Computed values

* Ti2InN MAX phase: r²SCAN V/N 14 Å^3/atom
* Hf3SiO8 (I-42m): r²SCAN+rVV10 ρ 9.13 g/cc, energy relative to competing phases 49 meV per atom, atomisation energy per atom 7.61 eV/atom
* Pd2Bi2TeSe (P21): PET-MAD-S 1.6 (machine-learned potential) transverse sound velocity vt of the polycrystalline aggregate 1.692 km/s, θD from elastic constants 195.3 K
* AgTeS2 (Pmn21), +2% biaxial strain in the (010) plane, other dimensions held: GGA-PBEsol calculated electronic band gap 0.0 eV
* Pt4AuSn (P21/m): LDA near-Fermi-level density of states (DOS, window half-width ≈ 0.4 eV) 0.566 states/eV per atom
* Ba3Sc2Cu2O5S2 (I4/mmm): GGA-PBEsol lowest zone-centre optic mode frequency (negative when imaginary) 41.64 cm^-1, mean electronic dielectric constant ε∞ 6.061, direction-averaged n(0) 2.462, birefringence (ne − no) -0.141
* Ni2AgSn (Cmcm): MACE-MPA-0 (machine-learned potential) E_form 0.0 eV/atom
* LiV6O7 (R-3m): r²SCAN elongation of the equilibrium crystal shape 1, flatness of the equilibrium crystal shape 1.42, percentage area of the main crystallographic form in the equilibrium habit 67 %, area-weighted mean surface energy from the Wulff construction 1.24 J/m2, energy of formation of a 5 nm nanocrystal -2.186 eV/atom, sphericity of the equilibrium crystal shape 0.84
* SrMg2Cu2 (I4/mmm): HSE near-Fermi-level density of states (DOS, window half-width ≈ 0.2 eV) 0.472 states/eV per atom, VRH shear modulus G 9.66 GPa, isotropic Young's modulus in the Voigt–Reuss–Hill (VRH) scheme 26.86 GPa, elastic stiffness coefficient c11 43.51 GPa, elastic stiffness coefficient c12 40.61 GPa, elastic stiffness coefficient c13 35.87 GPa
* orthorhombic FeTe2, As on the Te site (As(Te)): HSE acceptor ionization energy (0/−1) 0.00 eV, E_CBM - E(0/−1) 1.09 eV
* CeYBr6 (C2/m): r²SCAN+rVV10 electron band mass 13.00 m_0
* FeCr2S4 (C2/m), -2.4% biaxial strain in the (001) plane: HSE V/N 13 Å^3/atom [lab value: unstrained FeCr2S4 (Fd-3m): volume 17.83 Å³/atom (diffraction)]